DFT results

α-quartz germanium dioxide, hafnium–nitrogen complex (HfGe–NO) by PBE0 (remark: the host may rearrange around Hf_Ge–N_O(+2)) → (+/2+) charge transition level above the VBM 2.06 eV
6H-silicon carbide, external pressure of 5 GPa by r2SCAN → cell volume per atom 10.1 Å3/atom [lab value: SiC (6-layer polytype, P63mc) at ambient pressure: volume 10.36 Å³/atom (diffraction)]
cadmium diarsenide (I4$_{1}$22), uniaxially strained by +1.6% along [001] by r2SCAN → cell volume per atom 25.5 Å3/atom
iron carbonate (C2/c), T = 600 K by r2SCAN+U → κ$_{L}$ 3.8 W/(m K), phonon thermal conductivity of the isotopically pure crystal 3.8 W/(m K), lattice thermal conductivity at a crystallite size of 100 nm 3.4 W/(m K), lattice thermal diffusivity 1.1 mm²/s, constant-volume heat capacity 3.50 MJ/(m³ K), mode-heat-capacity-weighted average anharmonic linewidth as a percentage of frequency 3.4
CaRuPF (P4/nmm) by r2SCAN → plasma frequency 2.75 eV, √⟨v_F²⟩ 4.06 ×10⁵ m/s, ρλ 33.1 ×10⁻¹⁶ Ω m², ω$_{p}$,min 0.19 eV, Drude plasma energy (maximum over directions) 3.37 eV, ρ$_{0λ}$ along the best axis 22.2 ×10⁻¹⁶ Ω m²
Sr$_{2}$Au$_{2}$Sb (Immm) by BLYP → cell volume per atom 30.4 Å3/atom
SrMg$_{2}$InGa (I4mm) by r2SCAN → width of the hyperbolic frequency range 0.00 eV, interband ε$_{2}$ averaged over 800–2500 nm 16
Cs$_{3}$Y$_{3}$ZrSe$_{8}$ (R-3m) by r2SCAN+rVV10 shifted to the HSE06 gap → refractive index perpendicular to the c axis at 589 nm 2.63, refractive index n in the crystallographic c direction at λ = 589 nm 2.40